At the r2SCAN+U level, LaCrIrO6 in P-31c shows an electron effective mass in the ab plane of 3.6 m_e. At the r2SCAN meta-GGA level, Rb2Th(BO3)2 in R-3m shows an electron effective mass in the ab plane of 0.53 m_e and an electron effective mass me* along the c direction of 0.45 m_e. According to r2SCAN+rVV10, SrMn2Sb2 in P-3m1 has an electron effective mass in the ab plane of 0.66 m_e and an electron effective mass me* along the c direction of 1.2 m_e. At the r2SCAN+rVV10 level, SrIn2Se2S2 in Cccm shows an effective electron mass in the a direction of 0.18 m_e, an electron effective mass me* along the c direction of 0.37 m_e and an electron m* (∥ b) of 0.44 m_e. At the r2SCAN+U level, LiMnO2 in Pmmn shows an effective electron mass in the a direction of 0.81 m_e, an electron effective mass me* along the c direction of 3.5 m_e and an electron m* (∥ b) of 8.2 m_e. According to r2SCAN+rVV10, Bi2S3 in R-3m has an electron effective mass in the ab plane of 0.17 m_e and an electron effective mass me* along the c direction of 5.7 m_e. When Bi2S3 (Pnma) is measured, the electron mass is 0.76 m_e (polycrystal, 3.4e+19 carriers per cm³, 295 K). At the r2SCAN+rVV10 level, C7H3N3O4 in Pbcn shows an effective electron mass in the a direction of 1.7 m_e, an electron m* (∥ b) of 7.6 m_e and an electron effective mass me* along the c direction of 10 m_e. According to r2SCAN+rVV10, CsRb2Bi2Cl9 in P-3m1 has an electron effective mass in the ab plane of 0.70 m_e and an electron effective mass me* along the c direction of 0.71 m_e. According to r2SCAN+U, CaMnF5 in P21/c has an electron m* (∥ b) of 4.9 m_e and an effective electron mass in the a direction of 43 m_e. At the r2SCAN+U level, Ca2CoZrO6 in P21/c shows an effective electron mass in the a direction of 0.61 m_e, an electron m* (∥ b) of 0.64 m_e and an out-of-plane (⊥ ab) electron effective mass m* of 2.1 m_e. According to r2SCAN meta-GGA, TbTmMgS4 in Imma has an effective electron mass in the a direction of 0.45 m_e, an electron effective mass me* along the c direction of 0.47 m_e and an electron m* (∥ b) of 0.48 m_e. According to r2SCAN meta-GGA, SrNbO2N in P42/mcm has an electron effective mass in the ab plane of 0.46 m_e and an electron effective mass me* along the c direction of 0.32 m_e. According to r2SCAN+rVV10, RbAcSiS4 in P21/m has an electron m* (∥ b) of 0.73 m_e, a me* at 8° from [10−1] of 1.1 m_e and a me* at 10° from [101] of 2.8 m_e. According to r2SCAN+rVV10, HgBr2·H2O in Cmc21 has an effective electron mass in the a direction of 0.16 m_e, an electron effective mass me* along the c direction of 1.0 m_e and an electron m* (∥ b) of 1.1 m_e. At the r2SCAN meta-GGA level, Rb2TiTeO6 in R3 shows an electron effective mass in the ab plane of 0.66 m_e. At the r2SCAN+rVV10 level, GeO in Imm2 shows an effective electron mass in the a direction of 0.36 m_e, an electron m* (∥ b) of 1.9 m_e and an electron effective mass me* along the c direction of 2.1 m_e. At the r2SCAN meta-GGA level, MgSbF5 in P21/c shows a me* at 19° from the ab-plane normal of 0.87 m_e, an electron m* (∥ b) of 0.98 m_e and an electron effective mass along a direction 19° from [100] of 1.0 m_e. According to r2SCAN meta-GGA, Li2CaZrS4 in P2/m has an electron m* (∥ b) of 0.30 m_e, a conduction-band effective mass along the [101] axis of 0.69 m_e and a me* at 3° from [10−1] of 4.1 m_e. According to r2SCAN meta-GGA, MgZn2WO6 in R3 has an electron effective mass in the ab plane of 1.3 m_e and an electron effective mass me* along the c direction of 4.7 m_e. According to r2SCAN meta-GGA, Ca3MgO4 in Pmmm has an electron m* (∥ b) of 0.48 m_e, an effective electron mass in the a direction of 0.73 m_e and an electron effective mass me* along the c direction of 0.96 m_e. At the r2SCAN meta-GGA level, Li2GeF6 in P321 shows an electron effective mass in the ab plane of 0.81 m_e and an electron effective mass me* along the c direction of 0.90 m_e. According to r2SCAN+rVV10, C12H8Cl2N4Ni in P21/c has an electron effective mass along a direction 3° from [100] of 1.9 m_e, a me* at 3° from the ab-plane normal of 6.4 m_e and an electron m* (∥ b) of 18 m_e. According to r2SCAN+U+rVV10, Rb3Tl3CrBr8 in C2/m has an electron effective mass me* along the c direction of 1.9 m_e, an electron m* (∥ b) of 8.2 m_e and an electron effective mass perpendicular to the bc plane of 37 m_e. According to r2SCAN+rVV10, Y(NH3)(BH4)3 in Cmc21 has an effective electron mass in the a direction of 0.55 m_e, an electron m* (∥ b) of 0.77 m_e and an electron effective mass me* along the c direction of 16 m_e.